[LDA] Al3Cu [#221]: volume = 14.4 Å³ per atom
[r²SCAN] sodium bismuth disulfide [#166]: volume = 23.9 Å³ per atom
[r2SCAN+rVV10] TaSb [P-6m2]: volume = 20.8 Å³ per atom
[r²SCAN] MgEuH4 [#36]: volume = 11.7 Å³ per atom
[PBE] rock-salt HfN [Fm-3m]: volume = 11.7 Å³ per atom [experimental value: volume 11.53 Å³/atom (diffraction)]
[r²SCAN] Mg2EuAs2 [#164]: volume = 24.2 Å³ per atom
[r²SCAN] Bi2ZnBa [#44]: volume = 32.6 Å³ per atom
[PET-OMat-S (machine-learned potential)] zincite (zinc monoxide), at 8 GPa: volume = 11.7 Å³ per atom [experimental value: ZnO (P63mc) at ambient pressure: volume 11.80 Å³/atom (diffraction)]